Simulation summary

1. C10H6S2 (P-1): r2SCAN+D3(BJ) volume 11.1 Å³ per atom [lab value: volume = 11.80 Å³/atom (298 K, diffraction)]
2. MoKF<sub>4</sub> (P-1): r2SCAN+U field gradient Vzz (K) 2.22 ×10²¹ V/m², field gradient's asymmetry (K) 0.26, quadrupole coupling size (K) 3.23 MHz, highest NQR line (K) 1.63 MHz
3. Sr3Ag4Si4 (Immm): r2SCAN meta-GGA interband ε2 (0.5 eV) 42, interband ε2 (0.75 eV) 35, interband ε2 (1 eV) 17, interband ε2 (1.25 eV) 14, interband ε2 (1.5 eV) 9.8, interband ε2 (2 eV) 8.2
4. orthorhombic BZBP (Pmn2_1): r2SCAN meta-GGA field gradient Vzz (Zn) 4.61 ×10²¹ V/m², field gradient's asymmetry (Zn) 0.43, quadrupole coupling size (Zn) 13.6 MHz, highest NQR line (Zn) 3.95 MHz, field gradient Vzz (P) 0.66 ×10²¹ V/m², field gradient's asymmetry (P) 0.84